r2SCAN + spin-orbit coupling predicts that Mn1 Se8 Ti4 in F-43m has a μ_orb of Ti (spins ∥ a) of -0.009 μB and a Ti orbital moment for magnetization along the b axis of -0.011 μB. r2SCAN+rVV10 predicts that C8H4F6N4Zn in P64 has a ΔEf of -0.68 eV/atom. r2SCAN + spin-orbit coupling predicts that electrons in Ge2Se3S in Cm has a largest ratio of power factor to scattering time at 300 K of 3.0 ×10¹⁰ W/(m K² s), a largest ratio of power factor to scattering time at 600 K of 9.3 ×10¹⁰ W/(m K² s) and a largest ratio of power factor to scattering time at 900 K of 19 ×10¹⁰ W/(m K² s). HSE06 hybrid DFT predicts that As2 Ca4 O9 in P-3c1 has a calculated minimum direct band gap of 5.19 eV. r2SCAN+rVV10 predicts that RbTlHg2Se4 in I222 has an electron DOS effective mass of 0.34 m0, a conduction band effective density of states Nc at 300 K of 4.9e+18 cm⁻³, a splitting between the lowest and second-lowest conduction bands of 1.59 eV, a mh* of 2.2 m0, a density of states effective mass of holes of 4.3 m0 and an effective DOS Nv (T = 300 K) of 2.2e+20 cm⁻³. HSE06 hybrid DFT gives As1 In2 Sb1 in P-4m2 a calculated bandgap energy of 0.14 eV. Experiment gives InAs0.50Sb0.50 (alloy, zinc blende, F-43m) a band gap of 0.11 eV (film, 5 K, magneto-infrared transmission). r2SCAN+U gives Ba1 Co1 Cr2 O8 in C2/m a net spin moment of 0.25 μB per atom. r2SCAN+rVV10 gives CoPt2Te4 in C2/m (remark: the magnetic order is undecided) a largest local moment of 1.76 μB, a magnetic polarization J of 0.00 T and a magnitude of the spin polarisation P at the Fermi energy of 0.00 %. r2SCAN+rVV10 with HSE06 band edges predicts that a Cs-on-Rb antisite in Br7 Cs2 Ge2 Rb1 in C2/m (atomic chemical potentials pinned by the products of host decomposition) (remark: Its formation energy is below zero at every Fermi level, so either the crystal takes up this defect in bulk, or a competing phase that would limit it isn't listed) has a midgap formation energy of -0.17 eV. r2SCAN meta-GGA predicts that Bi3ZrNbO9 in P21 has a bulk modulus of 69 GPa. r2SCAN + spin-orbit coupling gives Cr1 F6 Li2 Tl1 in C2/c a magnetic anisotropy ΔE of 0.015 meV per magnetic atom and a spin magnetization μ₀M of 0.27 T. r2SCAN meta-GGA gives Ga9 Pt2 Y3 (100) in Immm (Ga9 Pt2 Y3 termination above Ga9 Pt2 Y3) an electron work function of 4.10 eV. r2SCAN meta-GGA predicts that rock-salt GdP has a phonon contribution to the Helmholtz free energy (T = 50 K) of 33 meV/atom, a phonon contribution to the Helmholtz free energy (T = 100 K) of 29 meV/atom, a phonon contribution to the Helmholtz free energy (T = 200 K) of 11 meV/atom, a phonon contribution to the Helmholtz free energy (T = 298 K) of -17 meV/atom, a phonon contribution to the Helmholtz free energy (T = 600 K) of -147 meV/atom and a phonon contribution to the Helmholtz free energy (T = 1000 K) of -379 meV/atom. HSE06 hybrid DFT predicts that a Cl–P defect pair (Cl_Te–P_Te) in zinc-blende ZnTe has a binding energy of the complex for Cl_Te[+1] + P_Te[-1] ⇌ (Cl_Te-P_Te)[0] (energy cost of separating the pair) of 0.43 eV. EAM (force field) gives Ag1 W5 in Cmmm a bulk modulus of 255 GPa. r2SCAN meta-GGA gives β-Li3N in P63/mmc a bulk modulus of 71 GPa. r2SCAN meta-GGA predicts that CaRh2Ga9 in P6/mmm has an absorptive part of the interband relative permittivity at 0.5 eV of 15, an absorptive part of the interband relative permittivity at 0.75 eV of 22, an absorptive part of the interband relative permittivity at 1 eV of 25, an absorptive part of the interband relative permittivity at 1.25 eV of 28, an absorptive part of the interband relative permittivity at 1.5 eV of 36 and an absorptive part of the interband relative permittivity at 2 eV of 39. r2SCAN + spin-orbit coupling gives S3 Sb3 Se1 in P-1 (remark: The undoped crystal's own electrons and holes change the coefficient by 10 μV/K or more up to 10²¹ per cm³ at 300 K, up to 10²¹ at 600 K and up to 10²¹ at 900 K, and the second set's often at heavier doping and lower temperature too. Those values, of which some even have their sign reversed, hang on the overlap, and on giving electrons and holes the same relaxation time. r2SCAN can close a real gap. HSE06 gives these bands no gap) an undoped Seebeck coefficient at 300 K in the density-of-states scattering model of -2 μV K⁻¹, an undoped Seebeck coefficient at 600 K in the density-of-states scattering model of -10 μV K⁻¹ and an undoped Seebeck coefficient at 900 K in the density-of-states scattering model of -16 μV K⁻¹. r2SCAN meta-GGA predicts that CoPt3GeSi3 in Pm has a N(E) within ~0.2 eV of EF of 0.273 states/eV per atom. r2SCAN + spin-orbit coupling predicts that Cu1 In1 S1 Te1 in I212121 (remark: The undoped crystal's own electrons and holes change the coefficient by 10 μV/K or more up to 10¹⁸ per cm³ at 300 K, up to 10¹⁹ at 600 K and up to 10²⁰ at 900 K, and the second set's often at heavier doping and lower temperature too. Those values, of which some even have their sign reversed, hang on the gap, and on giving electrons and holes the same relaxation time. r2SCAN usually makes a gap too narrow. HSE06 gives these bands a gap of 0.71 eV) has a Seebeck coefficient α at 300 K without doping of -218 μV K⁻¹, a Seebeck coefficient α at 600 K without doping of -123 μV K⁻¹ and a Seebeck coefficient α at 900 K without doping of -93 μV K⁻¹. r2SCAN+rVV10 predicts that anti-Ruddlesden-Popper Ca4Sb2O (001) (Ca termination above Sb) has a calculated forbidden gap width at the crystal surface of 1.09 eV. r2SCAN+rVV10 gives Ir1 Sn1 Te1 in P21/c a calculated bandgap energy of 0.67 eV. r2SCAN meta-GGA gives K1 Pt2 Zn2 in I4/mmm a bulk modulus of 86 GPa. r2SCAN+rVV10 predicts that Cl2 F1 Tb1 (100) in C2/c (remark: 4f levels left out) has a surface electron affinity (semilocal DFT) of 2.97 eV and a surface ionization potential (semilocal DFT) of 8.32 eV. r2SCAN+U gives Ni5 O15 Sr6 (10-11) in R32 (O termination above O and SrNi, from the bulk band edges) a surface electron affinity χ of 3.64 eV. r2SCAN meta-GGA gives Pt2 Sc1 Sn2 V1 (010) in Pmn21 (VPtSn termination above Pt, from the bulk band edges) a surface electron affinity χ of 4.30 eV. r2SCAN meta-GGA predicts that monoclinic NaSbS2 in C2/c has a ΔEf of -0.81 eV/atom. r2SCAN meta-GGA predicts that Ce1 H2 Pb1 Rh1 in P63/mmc has a Vzz at the Rh nucleus of -0.88 ×10²¹ V/m², a Rh quadrupolar asymmetry parameter ηQ of 0.00, a Vzz at the Pb nucleus of 89.4 ×10²¹ V/m², a Pb quadrupolar asymmetry parameter ηQ of 0.00, a Vzz at the H nucleus of 0.90 ×10²¹ V/m² and a H quadrupolar asymmetry parameter ηQ of 0.00. r2SCAN, against HSE06's band edges predicts that interstitial Be in Sr12Al14O33 in I-4 has a position of the defect's donor level below E_CBM of 0.14 eV and a depth ΔE of the deepest defect level from the closer of Ec and Ev of 0.39 eV. r2SCAN meta-GGA predicts that ScNi4Cu2 in I4/mmm has an unscreened free-carrier plasma energy ħω_p of 3.23 eV, a lowest unscreened intraband plasma energy over electric-field directions of 3.06 eV, a plasmonic figure of merit −ε′/ε″ at 633 nm of 0.25, a solar-weighted absorptance of an optically thick sample of 35 %, a T_vis of a 10 nm film of 20 % and a spectral width of the hyperbolic regime of 0.00 eV. PET-OMat-S (machine-learned potential) predicts that Al5 In1 Mg2 in C222 has a V/N of 19.1 Å3/atom. r2SCAN meta-GGA predicts that Ga3 Ni2 Zr1 in P6/mmm has a Zr 4d partial density of states at the Fermi level per eV per Zr atom of 0.67, a Ni 3d partial density of states at the Fermi level per eV per Ni atom of 0.42, a Ga 4s partial density of states at the Fermi level per eV per Ga atom of 0.014 and a Ga 4p partial density of states at the Fermi level per eV per Ga atom of 0.18.